Calculated properties

Formula, Symmetry, Method, Remark, Result, lab value
dipraseodymium trioxide, Ia-3, r²SCAN shifted to the HSE06 gap, 4f levels left out, zero-frequency electronic refractive index 1.95; ε_∞ 3.81; real part of the complex refractive index at 589 nm 1.99; V_d 36; photon energy at which the direct absorption coefficient reaches 1 μm⁻¹ 5.12 eV; computed onset–gap separation (E_onset − E_gap) 0.08 eV, -
BaAsSe2F, P-1, r²SCAN+rVV10 shifted to the HSE06 gap, -, zero-frequency electronic refractive index 2.40; ε_∞ 5.75; real part of the complex refractive index at 589 nm 2.64; birefringence in the long-wavelength limit 0.296; Δn(589 nm) 0.436; photon energy at which the direct absorption coefficient reaches 1 μm⁻¹ 2.47 eV, -
RbK2Mg2Cl7, I4/mmm, r²SCAN+rVV10 shifted to the HSE06 gap, -, zero-frequency electronic refractive index 1.64; ε_∞ 2.70; real part of the complex refractive index at 589 nm 1.66; birefringence in the long-wavelength limit 0.000; Δn(589 nm) 0.000; V_d 51, -
C14H12Br4, P-1, r²SCAN+rVV10 shifted to the HSE06 gap, -, zero-frequency electronic refractive index 1.93; ε_∞ 3.73; real part of the complex refractive index at 589 nm 2.03; birefringence in the long-wavelength limit 0.382; Δn(589 nm) 0.512; V_d 11, -
FrK2At3, P-3m1, r²SCAN shifted to the HSE06 gap with spin–orbit coupling, -, zero-frequency electronic refractive index 1.85; ε_∞ 3.43; real part of the complex refractive index at 589 nm 1.93; birefringence in the long-wavelength limit 0.012; Δn(589 nm) 0.017; V_d 13, -
CsSmMo2O8, P-3m1, r²SCAN shifted to the HSE06 gap, -, zero-frequency electronic refractive index 1.76; ε_∞ 3.08; real part of the complex refractive index at 589 nm 1.79; birefringence in the long-wavelength limit 0.036; Δn(589 nm) 0.037; V_d 31, -
KPbBrF2, Cmcm, r²SCAN shifted to the HSE06 gap with spin–orbit coupling, -, zero-frequency electronic refractive index 1.83; ε_∞ 3.35; real part of the complex refractive index at 589 nm 1.88; birefringence in the long-wavelength limit 0.036; Δn(589 nm) 0.044; V_d 23, -
RbCuHfSe3, P21/m, r²SCAN+rVV10 shifted to the HSE06 gap, -, zero-frequency electronic refractive index 2.61; ε_∞ 6.80; real part of the complex refractive index at 589 nm 2.96; birefringence in the long-wavelength limit 0.323; Δn(589 nm) 0.572; photon energy at which the direct absorption coefficient reaches 1 μm⁻¹ 1.90 eV, -
BaEr2CuO5, Pnma, r²SCAN shifted to the HSE06 gap, -, zero-frequency electronic refractive index 2.00; ε_∞ 3.99; real part of the complex refractive index at 589 nm 2.04; birefringence in the long-wavelength limit 0.081; Δn(589 nm) 0.104; V_d 27, -
CoMnO3, C2/m, r²SCAN+U shifted to the HSE06 gap, -, zero-frequency electronic refractive index 2.60; ε_∞ 6.74; real part of the complex refractive index at 589 nm 3.09; birefringence in the long-wavelength limit 0.150; Δn(589 nm) 0.383; photon energy at which the direct absorption coefficient reaches 1 μm⁻¹ 2.07 eV, -
Ca2EuV2O8, R-3m, r²SCAN shifted to the HSE06 gap, -, zero-frequency electronic refractive index 2.31; ε_∞ 5.35; real part of the complex refractive index at 589 nm 1.02; birefringence in the long-wavelength limit 0.229; Δn(589 nm) 0.948; photon energy at which the direct absorption coefficient reaches 1 μm⁻¹ 1.36 eV, -
Sr2ZnPoO6, C2/m, r²SCAN shifted to the HSE06 gap, -, zero-frequency electronic refractive index 2.21; ε_∞ 4.90; real part of the complex refractive index at 589 nm 2.47; birefringence in the long-wavelength limit 0.034; Δn(589 nm) 0.047; photon energy at which the direct absorption coefficient reaches 1 μm⁻¹ 2.30 eV, -
CsTl2ZnF5, I4/mcm, r²SCAN shifted to the HSE06 gap, -, zero-frequency electronic refractive index 1.75; ε_∞ 3.07; real part of the complex refractive index at 589 nm 1.79; birefringence in the long-wavelength limit 0.025; Δn(589 nm) 0.031; V_d 30, -
RbK2TcO4, I-42m, r²SCAN shifted to the HSE06 gap, -, zero-frequency electronic refractive index 1.85; ε_∞ 3.43; real part of the complex refractive index at 589 nm 1.92; birefringence in the long-wavelength limit 0.133; Δn(589 nm) 0.150; photon energy at which the direct absorption coefficient reaches 1 μm⁻¹ 2.54 eV, -
GeClF, P1, r²SCAN+rVV10 shifted to the HSE06 gap, -, zero-frequency electronic refractive index 1.89; ε_∞ 3.56; real part of the complex refractive index at 589 nm 1.94; birefringence in the long-wavelength limit 0.243; Δn(589 nm) 0.275; V_d 25, -
iron diarsenide, Pnnm, r²SCAN shifted to the HSE06 gap, -, zero-frequency electronic refractive index 4.05; ε_∞ 16.4; real part of the complex refractive index at 589 nm 4.94; birefringence in the long-wavelength limit 0.290; Δn(589 nm) 0.931; photon energy at which the direct absorption coefficient reaches 1 μm⁻¹ 1.74 eV, -
LaVSe3, Pnma, r²SCAN shifted to the HSE06 gap, -, zero-frequency electronic refractive index 3.46; ε_∞ 12.0; real part of the complex refractive index at 589 nm 3.51; birefringence in the long-wavelength limit 0.210; Δn(589 nm) 0.391; photon energy at which the direct absorption coefficient reaches 1 μm⁻¹ 0.85 eV, -
CaAgAsO4, Cmcm, r²SCAN shifted to the HSE06 gap, -, zero-frequency electronic refractive index 1.82; ε_∞ 3.32; real part of the complex refractive index at 589 nm 1.85; birefringence in the long-wavelength limit 0.044; Δn(589 nm) 0.046; V_d 39, -
SnS, Cmc21, r²SCAN+rVV10 shifted to the HSE06 gap, -, zero-frequency electronic refractive index 3.43; ε_∞ 11.8; real part of the complex refractive index at 589 nm 4.38; birefringence in the long-wavelength limit 0.162; Δn(589 nm) 0.309; photon energy at which the direct absorption coefficient reaches 1 μm⁻¹ 1.60 eV, "SnS (Pnma): electronic permittivity = 14 (single crystal, along c, 300 K, oscillator fit to polarised far-infrared reflectivity); SnS (orthorhombic): refractive index = 3.6 (single crystal, infrared, extrapolated to zero wavelength, excluding lattice and free-carrier parts, infrared reflection)"
In2GaAlS6, C2/c, r²SCAN shifted to the HSE06 gap, -, zero-frequency electronic refractive index 2.40; ε_∞ 5.74; real part of the complex refractive index at 589 nm 2.55; birefringence in the long-wavelength limit 0.025; Δn(589 nm) 0.055; photon energy at which the direct absorption coefficient reaches 1 μm⁻¹ 2.69 eV, -
Sr(H2SO4)(HSO4)2, P-1, r²SCAN+rVV10 shifted to the HSE06 gap, -, zero-frequency electronic refractive index 1.56; ε_∞ 2.42; real part of the complex refractive index at 589 nm 1.57; birefringence in the long-wavelength limit 0.048; Δn(589 nm) 0.049; V_d 88, -
CuUSn2S5, Cmc21, r²SCAN+rVV10 shifted to the HSE06 gap, -, zero-frequency electronic refractive index 3.14; ε_∞ 9.85; real part of the complex refractive index at 589 nm 3.52; birefringence in the long-wavelength limit 0.301; Δn(589 nm) 0.303; photon energy at which the direct absorption coefficient reaches 1 μm⁻¹ 1.04 eV, -
TlCeVCl6, P-31c, r²SCAN+U+rVV10 shifted to the HSE06 gap, -, zero-frequency electronic refractive index 1.72; ε_∞ 2.95; real part of the complex refractive index at 589 nm 1.74; birefringence in the long-wavelength limit 0.026; Δn(589 nm) 0.030; V_d 42, -
Cs3RbK4Br8, R-3m, r²SCAN+rVV10 shifted to the HSE06 gap, -, zero-frequency electronic refractive index 1.62; ε_∞ 2.62; real part of the complex refractive index at 589 nm 1.64; birefringence in the long-wavelength limit 0.004; Δn(589 nm) 0.004; V_d 38, -
K3Rh(C2O4)2Cl2·4H2O, C2/m, r²SCAN shifted to the HSE06 gap, -, zero-frequency electronic refractive index 1.64; ε_∞ 2.69; real part of the complex refractive index at 589 nm 1.67; birefringence in the long-wavelength limit 0.189; Δn(589 nm) 0.213; V_d 32, -
MgFe4(PO4)4, P1, r²SCAN+U shifted to the HSE06 gap, -, zero-frequency electronic refractive index 1.70; ε_∞ 2.88; real part of the complex refractive index at 589 nm 1.70; birefringence in the long-wavelength limit 0.035; Δn(589 nm) 0.095; photon energy at which the direct absorption coefficient reaches 1 μm⁻¹ 2.01 eV, -
Fe5Ti3O12, P1, r²SCAN+U shifted to the HSE06 gap, -, zero-frequency electronic refractive index 2.41; ε_∞ 5.82; real part of the complex refractive index at 589 nm 2.36; birefringence in the long-wavelength limit 0.168; Δn(589 nm) 0.465; photon energy at which the direct absorption coefficient reaches 1 μm⁻¹ 1.77 eV, -
SrCuH2F8, P-1, r²SCAN shifted to the HSE06 gap, -, zero-frequency electronic refractive index 1.71; ε_∞ 2.94; real part of the complex refractive index at 589 nm 1.81; birefringence in the long-wavelength limit 0.141; Δn(589 nm) 0.168; photon energy at which the direct absorption coefficient reaches 1 μm⁻¹ 2.52 eV, -
Rb3Ac2InO6, C2/m, r²SCAN shifted to the HSE06 gap, -, zero-frequency electronic refractive index 1.86; ε_∞ 3.48; real part of the complex refractive index at 589 nm 1.90; birefringence in the long-wavelength limit 0.066; Δn(589 nm) 0.074; V_d 31, -
indium(III) tungstate, Pbcn, r²SCAN shifted to the HSE06 gap, -, zero-frequency electronic refractive index 1.74; ε_∞ 3.03; real part of the complex refractive index at 589 nm 1.77; birefringence in the long-wavelength limit 0.007; Δn(589 nm) 0.007; V_d 39, -
C13H10FNO, P-1, r²SCAN+rVV10 shifted to the HSE06 gap, -, zero-frequency electronic refractive index 1.83; ε_∞ 3.36; real part of the complex refractive index at 589 nm 1.89; birefringence in the long-wavelength limit 0.430; Δn(589 nm) 0.501; V_d 18, -
disilver dichromate, C2/m, r²SCAN shifted to the HSE06 gap, -, zero-frequency electronic refractive index 2.59; ε_∞ 6.70; real part of the complex refractive index at 589 nm 3.52; birefringence in the long-wavelength limit 0.360; Δn(589 nm) 1.019; photon energy at which the direct absorption coefficient reaches 1 μm⁻¹ 2.14 eV, -